We ran r²SCAN on monoclinic Sr2Bi2O2Se3 (space group C2/m) and found that its V/N is 24.8 Å3/atom. When Sr2Bi2O2Se3 (P21/c) is measured, the volume is 24.33 Å³/atom (295 K, diffraction).
We ran HSE on Ta3W2Mo (space group Cmm2) and found that its V/N is 16.7 Å3/atom.